DFT results

hexagonal GdPt2Sn (space group P6_3/mmc)
functional: r2SCAN+rVV10
density: 13.68 g/cm³
energy above competing phases: -21 meV/atom
cohesive energy: 6.04 eV/atom
states at Fermi level: 0.45 per eV per atom

ScNiAs (space group F-43m)
functional: r²SCAN
electronic permittivity: 15.91

cubic ZrHf3N4 (space group Pm-3m)
functional: GGA-PBEsol
resistivity at 300 K: 11 μΩ cm

EuCuSb (space group P63/mmc)
functional: r2SCAN+rVV10
largest atomic moment: 6.86 μB
magnetisation: 1.13 T
size of the spin polarisation at Fermi level: 96 %
lead of parallel spins over the best other order: 20 meV per magnetic atom
expt.: saturation moment per atom 2.167 μB (hexagonal ABC-type layered, single crystal, 2 K, magnetisation)